[r2SCAN with HSE06 band edges] GaN (0001̄)–AuCu₃ interface (remark: this method failed its lab check): electron barrier = 2.31 eV, hole barrier = 0.84 eV
[r2SCAN] YCuGa₆ (P4/mmm): field gradient Vzz (Y) = 0.57 ×10²¹ V/m², field gradient's asymmetry (Y) = 0.00, field gradient Vzz (Cu) = 1.68 ×10²¹ V/m², field gradient's asymmetry (Cu) = 0.00, quadrupole coupling size (Cu) = 8.94 MHz, highest NQR line (Cu) = 4.47 MHz
[PBEsol] Cr₃Si (Fm3̄m): bulk modulus = 233 GPa
[r2SCAN+rVV10] C₅H₆BrNO₄S (P2₁/c): hole mass (normal to the bc plane) = 7.3 m_e, hole mass (along b) = 14 m_e, hole mass (along c) = 19 m_e
[r2SCAN+rVV10] Ba4CaS5 (R-3m), (10-17) surface, ending in half a plane of S over Ba, S, Ba, S and Ca: computed gap at face = 1.99 eV
[r2SCAN with HSE06 band edges] SiGe (110)–Pd₃Pb interface (remark: this method failed its lab check): electron barrier = 0.75 eV, hole barrier = 0.28 eV
[Boltzmann equation in r2SCAN] Ba₃MgTa₂O₉ (P3̄m1): share of the lattice thermal conductivity that is tunnelling between modes at 300 K by the Boltzmann equation in r2SCAN = 7.00 %, ratio of the best direction's lattice thermal conductivity to the worst's at 300 K by the Boltzmann equation in r2SCAN = 1.15, lattice thermal conductivity in its worst direction at 300 K by the Boltzmann equation in r2SCAN = 5.55 W/(m K), mean width of the phonons, as a share of their frequency, at 300 K by the Boltzmann equation in r2SCAN = 1.60 %, mean lattice thermal conductivity in r2SCAN at 300 K = 6.12 W/(m K)
[r2SCAN] CsPo (P63/mmc), (11-20) surface, 9.3 Å film (remark: doubtful): work function = 3.19 eV
[DSH] CaO₂ (Immm), ε_biax = -0.75% in the (100) plane: computed smallest direct gap = 6.953 eV
[r2SCAN+U] GeMoO₄ (I4₁md): volume = 10.4 Å³ per atom
[PBE0] hcp Lu: isotropic shear modulus = 40.3 GPa, isotropic Young's modulus = 95.0 GPa, isotropic Poisson's ratio = 0.178, elastic constant C11 = 103 GPa, elastic constant C12 = 34.0 GPa, elastic constant C13 = 11.3 GPa [experiment: shear modulus 27.2 GPa (hcp, 300 K), Young's modulus 68.4 GPa (hcp, 300 K), Poisson's ratio 0.261 (298 K), C11 86.2 GPa (295 K, measured values compiled by Hearmon), C12 32 GPa (hcp, single crystal, 300 K, adiabatic), C13 28 GPa (hcp, single crystal, 300 K)]
[r2SCAN+rVV10] Rb₃Mg₂Br₇ (I4/mmm): volume = 31.8 Å³ per atom